Simulation summary

Compound & Functional & Remark & Result & experimental value \\
\hline
Cr2CdSe4 spinel & revPBE+D3 & D3 may have made this false & longitudinal speed of sound 4.27 km/s; transverse speed of sound 1.94 km/s; Debye temperature 231 K & Debye temperature 360 K (spinel, 90 K) \\
γ-Si3N4 & LAK & - & longitudinal speed of sound 13.1 km/s; transverse speed of sound 8.31 km/s; Debye temperature 1330 K & longitudinal speed of sound 12.55 km/s (cubic spinel (gamma), ceramic, Brillouin scattering), transverse speed of sound 7.84 km/s (cubic spinel (gamma), ceramic, Brillouin scattering); Si3N4 (phase not stated): Debye temperature 1248 K \\
amorphous Si20.7B10.9Ti3.5O64.9 & r²SCAN+rVV10 & a learned potential made the glass; the cells have voids & longitudinal speed of sound 4.92 km/s; transverse speed of sound 2.90 km/s & - \\